Q: What does HSE06 give for CoNiAgAl₃ intermetallic (I4/mmm, no. 139)?
A: The computed bandgap energy is 0.00 eV.

Q: What does PBEsol give for gold tin antimonide (AuSnSb) (F4̄3m, no. 216)?
A: The computed bandgap energy is 0.00 eV.

Task: estimate the HSE06 result for C₁₂H₉N₂O₅PV (P2₁/m, no. 11).
Answer: computed bandgap energy 2.95 eV

Task: estimate the HSE06 result for Ti2NbSe4 (C2/m).
Answer: computed bandgap energy 0.00 eV

Q: What does HSE06 give for barium copper arsenide (BaCu₄As₂) (R3̄m, no. 166)?
A: The computed bandgap energy is 0.00 eV.

Task: estimate the DD-r²SCANH result for K3VSe4 (I-43m).
Answer: computed bandgap energy 2.77 eV

Task: estimate the HSE06 result for barium copper sulfide (BaCu₄S₃) (Cmcm, no. 63).
Answer: computed bandgap energy 0.88 eV

Task: estimate the r2SCAN result for europium niobium oxide (Eu₃NbO₇) (P1̄, no. 2).
Answer: computed bandgap energy 0.26 eV

Task: estimate the HSE06 result for lead(II) selenite (P2₁/c, no. 14).
Answer: computed bandgap energy 4.52 eV
In experiments on PbSeO3 (P21/m), the band gap is 3.17 eV.

Task: estimate the LDA result for mercuric sulfide (Pm3̄m, no. 221).
Answer: computed bandgap energy 0.00 eV
In experiments on HgS (P3121), the band gap is 2.1 eV (red form).

Q: What does r²SCAN+rVV10 give for potassium lithium manganese arsenide (K₂LiMnAs₂) (Ibam, no. 72)?
A: The computed bandgap energy is 0.00 eV.

Task: estimate the HSE06 result for Sn₂Ag₃CuS₄Se₂ (P1, no. 1).
Answer: computed bandgap energy 0.89 eV

Q: What does r2SCAN give for gallium aluminum oxide (Ga₃AlO₆) (P6₃/mcm, no. 193)?
A: The computed bandgap energy is 2.40 eV.
As measured, Al0.5Ga1.5O3 (alloy, monoclinic beta, C2/m) has a band gap of 5.15 eV (film, XPS energy loss onset).

Q: What does HISS give for RuSn intermetallic (P2₁3, no. 198)?
A: The computed bandgap energy is 0.61 eV.

Task: estimate the PBEsol result for PtAu₂ intermetallic (C2/m, no. 12) (+2.4% [100] uniaxial strain, lateral dimensions fixed).
Answer: computed bandgap energy 0.00 eV

Q: What does HSE06 give for TaNbW₂ intermetallic (P2/m, no. 10)?
A: The computed bandgap energy is 0.00 eV.